DFT results

| Compound | Space group | System | measured | Theory | Electronic specific heat coefficient Cel/T [mJ/(mol K²)] |
|---|---|---|---|---|---|
| NiAg₅ | Cmmm, No. 65 | - | - | PBEsol+DMFT | 10.236 |
| Ni₃PtAg₅ | Imm2, No. 44 | - | - | PBEsol+DMFT | 45.900 |
| SrNiO₃ (strontium nickelate) | Pnma, No. 62 | - | - | PBEsol+DMFT | 1.245 |
| Co₄Pd₃Pt | Cm, No. 8 | - | - | PBEsol+DMFT | 247.44 |
| ScIrCoIn | F4̄3m, No. 216 | - | - | PBEsol+DMFT | 4.464 |
| ScTiW4 | F-43m | - | - | PBEsol+DMFT | 10.086 |
| CrMoO₄ | R3m, No. 160 | 1 + 1 superlattice | - | PBEsol+DMFT | 2.688 |
| RuPt₂Zn | I4̄m2, No. 119 | - | - | PBEsol+DMFT | 10.244 |
| Co₂Hf₃Ge₄ | C2/m, No. 12 | - | - | PBEsol+DMFT | 15.084 |
| MgNi₅ | - | slab cut parallel to the (010) plane, about 11 Å thick | - | PBEsol+DMFT | 111.54 |
| TaTiNb₄Ge₄ | P4/m, No. 83 | +1.5% biaxial strain in the (110) plane | - | PBEsol+DMFT | 15.08 |
| orthorhombic palladium monosilicide (PdSi) | - | - | - | PBEsol+DMFT | 1.110 |
| CrGeN2 | P63/mmc | - | - | PBEsol+DMFT | 4.116 |
| ScNbSn | P4/nmm | - | - | PBEsol+DMFT | 9.315 |
| BaPd2Ga | R-3m | -1.5% biaxial strain in the (0001) plane | - | PBEsol+DMFT | 4.664 |
| Ti₃In₂ | R3̄m, No. 166 | - | - | PBEsol+DMFT | 22.400 |
| β-niobium subcarbide (Nb2C) | P3̄1m, No. 162 | - | NbC0.5 (alloy, orthorhombic): Sommerfeld coefficient 0.839 mJ/(mol K²) | PBEsol+DMFT | 2.661 |
| KTiS₂ | R3̄m, No. 166 | - | - | PBEsol+DMFT | 13.820 |
| ZrSiNbN₃ | P3m1, No. 156 | - | - | PBEsol+DMFT | 4.236 |
| Zr₆MnIn₂ | P6̄2m, No. 189 | - | - | PBEsol+DMFT | 16.515 |
| Hf2CoSn | P21/m | (100) surface, 10.9 Å film | - | PBEsol+DMFT | 8.424 |
| HfMoPtS₆ | P3m1, No. 156 | - | - | PBEsol+DMFT | 6.174 |
| fct CoPt | - | -1.5% biaxial strain in the (001) plane | - | PBEsol+DMFT | 33.08 |
| Mo₄CrMn₃ | P4/mmm, No. 123 | +1% biaxial strain in the (001) plane | - | PBEsol+DMFT | 93.28 |
| FeB-type manganese monoboride (MnB) | Pnma, No. 62 | +0.75% biaxial strain in the (010) plane | unstrained MnB (Pnma): Sommerfeld coefficient 5.48 mJ/(mol K²) | PBEsol+DMFT | 19.238 |
| AlCo3Ag | R3m | - | - | PBEsol+DMFT | 68.05 |
| W₂IrRh | - | slab cut parallel to the (110) plane, about 8 Å thick | - | PBEsol+DMFT | 9.312 |
| SrRhCuGe₂ | I4̄m2, No. 119 | - | - | PBEsol+DMFT | 7.220 |
| Hf2V4AsP | Amm2 | 1 + 1 superlattice | - | PBEsol+DMFT | 12.592 |
| LaNi2P2 | I4/mmm | - | Sommerfeld coefficient 7.4 mJ/(mol K²) (at low temperatures, from the heat capacity, on a polycrystal) | PBEsol+DMFT | 4.850 |
| ReFe₂Si₃ | Cmmm, No. 65 | on the lattice of MnFe2Si3 | - | PBEsol+DMFT | 21.672 |
| Nb₂WSi₆ | C222, No. 21 | on the lattice of V2WSi6 | - | PBEsol+DMFT | 7.299 |